| crystal | symmetry | system | measured | theory | remark | result |
|---|---|---|---|---|---|---|
| B3P2N | Imm2 | - | - | PET-OMAD-S (machine-learned potential) | - | G_VRH 167.4 GPa; aggregate Young's modulus Y (VRH) 393.4 GPa; largest normal-mode wavenumber at the simulation cell's Brillouin-zone center 974.4 cm⁻¹; E_mix (ref. BP and BN, both F4̄3m) 317.7 meV/atom; polycrystalline Poisson's ratio ν (Hill average) 0.175; Vickers hardness (empirical model) 25.28 GPa |
| ZrPtGe | F-43m | - | - | MACE-MPA-0 (machine-learned potential) | - | G_VRH 55.69 GPa; aggregate Young's modulus Y (VRH) 150.1 GPa; elastic stiffness constant C11 214.2 GPa; elastic stiffness constant C12 139.3 GPa; elastic stiffness constant C44 72.64 GPa; polycrystalline Poisson's ratio ν (Hill average) 0.348 |
| cubic AlAs | - | -0.5% uniaxial strain along [111] | unstrained AlAs (F-43m): shear modulus 44 GPa, Young's modulus 116 GPa, Poisson's ratio 0.27 | DFT-PBEsol | - | G_VRH 39.80 GPa; aggregate Young's modulus Y (VRH) 101.0 GPa; energy relative to the unstrained structure 0.230 meV/atom; axial stress under uniaxial loading (tensile positive) -0.635 GPa; polycrystalline Poisson's ratio ν (Hill average) 0.269 |
| ordered Cd₀.₅Zn₀.₅S₀.₅Se₀.₅ | R3m | - | - | DFT-PBEsol | - | G_VRH 21.50 GPa; aggregate Young's modulus Y (VRH) 57.70 GPa; elastic stiffness constant C11 90.16 GPa; elastic stiffness constant C12 42.23 GPa; elastic stiffness constant C13 42.71 GPa |
| NaCl-type YBi | - | - | - | DFT-PBEsol | - | G_VRH 34.08 GPa; aggregate Young's modulus Y (VRH) 85.83 GPa; elastic stiffness constant C11 146.4 GPa; elastic stiffness constant C12 15.96 GPa; elastic stiffness constant C44 21.38 GPa; largest normal-mode wavenumber at the simulation cell's Brillouin-zone center 152.3 cm⁻¹ |
| ScYAlN₃ | P3m1 | - | - | PET-OMAD-S (machine-learned potential) | - | G_VRH 117.5 GPa; aggregate Young's modulus Y (VRH) 293.9 GPa; elastic stiffness constant C11 363.4 GPa; elastic stiffness constant C12 129.6 GPa; elastic stiffness constant C13 91.41 GPa; elastic stiffness constant C33 415.2 GPa |
| hexagonal graphite (C) | - | - | shear modulus 9.7 GPa (graphite, polycrystal, 298 K, isotropic graphite, extrapolated to zero porosity), Young's modulus 1000 GPa (graphite, single crystal, whisker, tensile along whisker axis), C11 1060 GPa (graphite, 298 K, highly ordered pyrolytic graphite, in air), C12 180 GPa (graphite (hexagonal), single crystal), C13 15 GPa (graphite, single crystal, 293 K), C33 36.5 GPa (graphite, single crystal, 293 K) | rev-vdW-DF2 | - | G_VRH 116.3 GPa; aggregate Young's modulus Y (VRH) 280.7 GPa; elastic stiffness constant C11 1058 GPa; elastic stiffness constant C12 188.8 GPa; elastic stiffness constant C13 -4.28 GPa; elastic stiffness constant C33 42.74 GPa |
| rock-salt CsCl | - | - | CsCl (Pm-3m): shear modulus 10 GPa; CsCl (cubic, Pm-3m): Young's modulus 25 GPa (293 K, polycrystal average from single-crystal data) | DFT-PBEsol | - | G_VRH 6.71 GPa; aggregate Young's modulus Y (VRH) 17.49 GPa; elastic stiffness constant C11 34.37 GPa; elastic stiffness constant C12 5.06 GPa; elastic stiffness constant C44 3.73 GPa |
| ordered Hg₀.₅Zn₀.₅S₀.₅Se₀.₅ | P3m1 | - | - | DFT (LDA) | - | G_VRH 21.34 GPa; aggregate Young's modulus Y (VRH) 57.73 GPa; elastic stiffness constant C11 86.21 GPa; elastic stiffness constant C12 48.80 GPa; elastic stiffness constant C13 48.68 GPa; elastic stiffness constant C33 132.4 GPa |
| c-BP | - | -1.5% biaxial strain in the (001) plane | unstrained BP (F-43m): shear modulus 136 GPa, Young's modulus 324 GPa, Poisson's ratio 0.19 | DFT-PBEsol | - | G_VRH 168.2 GPa; aggregate Young's modulus Y (VRH) 387.1 GPa; energy relative to the unstrained structure 6.558 meV/atom; avg. in-plane stress (+ = tension) -6.156 GPa; polycrystalline Poisson's ratio ν (Hill average) 0.150 |
| CdZn2S2Te | P3m1 | - | - | DFT-PBEsol | - | G_VRH 23.49 GPa; aggregate Young's modulus Y (VRH) 62.41 GPa; elastic stiffness constant C11 96.77 GPa; elastic stiffness constant C12 43.18 GPa; elastic stiffness constant C13 39.54 GPa |
| ordered Mg₀.₅Zn₀.₅O | P3m1 | - | - | DFT-PBEsol | - | G_VRH 42.41 GPa; aggregate Young's modulus Y (VRH) 114.9 GPa; elastic stiffness constant C11 198.4 GPa; elastic stiffness constant C12 113.8 GPa; elastic stiffness constant C13 99.94 GPa |
| Cs₂HgO₂ | I4/mmm | - | - | PET-OMAD-S (machine-learned potential) | - | G_VRH 9.84 GPa; aggregate Young's modulus Y (VRH) 25.97 GPa; elastic stiffness constant C11 30.34 GPa; elastic stiffness constant C12 15.34 GPa; elastic stiffness constant C13 20.00 GPa; elastic stiffness constant C33 55.51 GPa |
| B1 ZnSe | - | - | ZnSe (F-43m): shear modulus 29.1 GPa, longitudinal speed of sound 4.58 km/s, transverse speed of sound 2.46 km/s; ZnSe (zinc blende, F-43m): Young's modulus 67.3 GPa, Poisson's ratio 0.28 | PET-OMAD-S (machine-learned potential) | - | G_VRH 37.02 GPa; aggregate Young's modulus Y (VRH) 95.77 GPa; E − EWZ 254.3 meV/atom; polycrystalline Poisson's ratio ν (Hill average) 0.294; aggregate compressional wave velocity VP 4.399 km/s; polycrystalline transverse sound velocity 2.378 km/s |
| rock-salt RbBr | Fm3̄m | - | shear modulus 6.46 GPa (NaCl structure, polycrystal, 298 K, Voigt-Reuss-Hill average of single-crystal constants, from single-crystal elastic constants), Young's modulus 16.71 GPa (NaCl structure, polycrystal, 298 K, Voigt-Reuss-Hill average of single-crystal constants, from single-crystal elastic constants), C11 31.7 GPa (rock-salt, single crystal, 300 K), C12 4.95 GPa (NaCl structure, single crystal, 298 K, adiabatic, ultrasonic), C44 4.08 GPa (at 4.2 K, on a single crystal) | DFT-PBEsol | - | G_VRH 6.94 GPa; aggregate Young's modulus Y (VRH) 17.86 GPa; elastic stiffness constant C11 33.44 GPa; elastic stiffness constant C12 4.13 GPa; elastic stiffness constant C44 3.99 GPa |
| AgCuAl₂ | P4/mmm | - | - | EAM (force field) | doubtful: it relaxed to a cell whose proportions differ from the given one's by over 8% | G_VRH 40.07 GPa; aggregate Young's modulus Y (VRH) 108.3 GPa; elastic stiffness constant C11 156.7 GPa; elastic stiffness constant C12 105.6 GPa; elastic stiffness constant C13 102.8 GPa; elastic stiffness constant C33 156.8 GPa |
| Ru2GeSi | P4/mmm | - | - | MACE-MPA-0 (machine-learned potential) | - | G_VRH 97.83 GPa; aggregate Young's modulus Y (VRH) 263.4 GPa; elastic stiffness constant C11 489.1 GPa; elastic stiffness constant C12 176.1 GPa; elastic stiffness constant C13 193.6 GPa; elastic stiffness constant C33 465.4 GPa |
| ordered In₀.₅Ga₀.₅N | R3m | -1.5% uniaxial strain along [0001] | - | DFT-PBEsol | - | G_VRH 69.07 GPa; aggregate Young's modulus Y (VRH) 181.3 GPa; elastic stiffness constant C11 266.6 GPa; elastic stiffness constant C12 105.5 GPa; elastic stiffness constant C13 98.20 GPa |
| rock-salt BaS | Fm-3m | at 1.5 GPa | - | PET-OMAD-S (machine-learned potential) | - | G_VRH 25.05 GPa; aggregate Young's modulus Y (VRH) 64.13 GPa; elastic stiffness constant C11 114.8 GPa; elastic stiffness constant C12 15.44 GPa; elastic stiffness constant C44 15.23 GPa; polycrystalline Poisson's ratio ν (Hill average) 0.280 |
| ordered Zn₀.₂₅Hg₀.₇₅Se | P4̄3m | - | - | DFT-PBEsol | - | G_VRH 16.69 GPa; aggregate Young's modulus Y (VRH) 45.44 GPa; largest normal-mode wavenumber at the simulation cell's Brillouin-zone center 195.8 cm⁻¹; E_mix (ref. ZnSe and HgSe, both F4̄3m) 11.17 meV/atom; polycrystalline Poisson's ratio ν (Hill average) 0.361; aggregate compressional wave velocity VP 3.198 km/s |
| LaBr3 | P63/m | on the lattice of LaCl3 | - | RPBE | - | G_VRH 19.07 GPa; aggregate Young's modulus Y (VRH) 50.96 GPa; elastic stiffness constant C11 65.08 GPa; elastic stiffness constant C12 35.92 GPa; elastic stiffness constant C13 49.65 GPa |
| ordered Zr₀.₅Ti₀.₅Si | Pmn2₁ | - | - | PET-OMAD-S (machine-learned potential) | - | G_VRH 93.02 GPa; aggregate Young's modulus Y (VRH) 228.9 GPa |
| Ga₂AlN₃ | P3m1 | - | - | DFT-PBEsol | - | G_VRH 110.2 GPa; aggregate Young's modulus Y (VRH) 277.8 GPa; elastic stiffness constant C11 375.7 GPa; elastic stiffness constant C12 118.5 GPa; elastic stiffness constant C13 85.24 GPa |
| w-BN | - | - | BN (hexagonal, P63/mmc): Young's modulus 84 GPa (ceramic); BN (zincblende, F-43m): shear modulus 410 GPa (ceramic, resonance ultrasound spectroscopy with micromechanics correction) | DFT-PBEsol | - | G_VRH 390.8 GPa; aggregate Young's modulus Y (VRH) 876.5 GPa; elastic stiffness constant C11 952.1 GPa; elastic stiffness constant C12 139.1 GPa; elastic stiffness constant C13 59.16 GPa |